First-principles data

Within DFT-r2SCAN, the (221) surface of γ-Ga [Cmcm] is found to have a WF of 4.25 eV. Experimentally, Ga (Cmce) has a work function of 4 eV.
Within DFT-PBEsol, A15 Ta3Au [Pm-3n] is found to have a density of 17.72 g/cc, a nearest-neighbor distance averaged over all atoms of 2.664 Å, an a-axis length of 5.176 Å and a ⟨d⟩ from the Au site to its 12 NNs of 2.894 Å. Experiment gives it a = 5.22 Å (diffraction).
Within DFT-r2SCAN, AuRb [Pm$\bar{3}$m] is found to have a calculated electronic band gap of 0.55 eV.
Within HSEsol, rhombohedral ZnK4P2 [R-3m, rhombohedral] is found to have a mean atomic volume of 33.4 Å3/atom. Experiment gives ZnK4P2 (R-3m) a volume of 34.53 Å³/atom (diffraction).
CdYCsSe$_3$ [Cmcm] was studied in r²SCAN+rVV10, where its mean atomic volume equals 31.1 Å3/atom. When it is measured, the volume is 30.91 Å³/atom (153 K, diffraction).
Within r²SCAN+rVV10, ordered Zr$_{0.5}$Ti$_{0.5}$Te$_2$ [C2/m] is found to have a mean atomic volume of 29.1 Å3/atom.
Within DFT-r2SCAN, BeMnTa [Imma] is found to have a density of 10.66 g/cc, a cohesion energy of 5.14 eV/atom and a density of states at the Fermi level of 0.45 per eV per atom.
orthorhombic HgSrSiSe4 [Ama2, orthorhombic] was studied in DFT-HSE06, where its calculated minimum direct energy gap equals 2.49 eV.
SnVS$_4$ [P$\bar{3}$m1] was studied in optB88-vdW (remark: doubtful: it includes the strain energy of another functional's geometry), where its formation energy equals -0.76 eV/atom.
Within r²SCAN+rVV10, B2 ZnZr is found to have a mean atomic volume of 18.2 Å3/atom. When ZnZr (Pm-3m) is measured, the volume is 18.56 Å³/atom (diffraction).
ZnNiMn$_6$C$_2$ [Fm$\bar{3}$m] was studied in DFT-r2SCAN, where its net spin moment equals 1.98 μ_B/atom.
CaGa2 [P63/mmc] was studied in DFT-PBEsol, where its formation energy equals -0.55 eV/atom. In experiments on CaGa2 (P63/mmc), the formation enthalpy is -116 kJ/mol, or -0.402 eV per atom (at 298 K, by liquid-gallium solution calorimetry).
Within r²SCAN+rVV10, YSb [P6$_3$/mmc] is found to have a calculated electronic band gap of 0.00 eV.
NiMn$_2$Sb [P4/nmm] was studied in r²SCAN+rVV10, where its net spin moment equals 0.26 μ_B/atom.
Within DFT-r2SCAN, the (100) surface of ReGe2 [C2/m] (12.0 Å film) is found to have a WF of 4.72 eV.
CuSr$_2$O$_3$ [Immm] was studied in DFT-PBEsol, where its K$_0$ equals 108 GPa.
Cd$_5$V$_2$TiB$_4$ [P$\bar{6}$m2] was studied in DFT-r2SCAN, where its density equals 7.55 g/cc, its cohesion energy equals 4.13 eV/atom and its density of states at the Fermi level equals 0.31 per eV per atom.
Na2ZnGeO4 [Pc] was studied in the RPA on the volume (on PBEsol's orbitals), where its RPA atomic volume equals 13.33 Å3/atom. Measurements on it find a volume of 13.26 Å³/atom (diffraction).
Within DFT-PBE, TlSe-type In$_{0.5}$Ga$_{0.5}$Te is found to have a density of 5.84 g/cc, an energy relative to the most stable decomposition products of 59 meV/atom, a cohesion energy of 2.74 eV/atom and a density of states at the Fermi level of 0.06 per eV per atom.
WTa$_2$CN$_2$ [P3m1] was studied in SevenNet-0 (machine-learned potential), where its stiffness matrix element C44 equals 80.76 GPa, its Poisson's ratio ν$_H$ in the Hill approximation equals 0.309, its longitudinal sound velocity v$_l$ (polycrystalline) equals 5.194 km s⁻¹, its polycrystalline transverse sound velocity equals 2.729 km s⁻¹ and its Debye temperature from elastic constants equals 408.9 K.
ordered SrI$_{0.5}$Cl$_{1.5}$ [P3m1] was studied in HSE06+D3, where its formation energy equals -2.58 eV/atom.
Within DFT (LDA), ordered Si$_{0.5}$Ge$_{0.5}$ [P$\bar{6}$m2] (+2.4% (0001) biaxial strain) is found to have a mean atomic volume of 21.4 Å3/atom.
Ruddlesden-Popper ZrBa$_2$O$_4$ [I4/mmm] was studied in r²SCANh, where its net spin moment equals 0.00 μ_B/atom.
C15 Mo$_2$Zr (pressure: 2.5 GPa) was studied in EAM (force field), where its mean atomic volume equals 17.9 Å3/atom. As measured, Mo2Zr (Fd-3m) at ambient pressure has a volume of 18.20 Å³/atom (diffraction).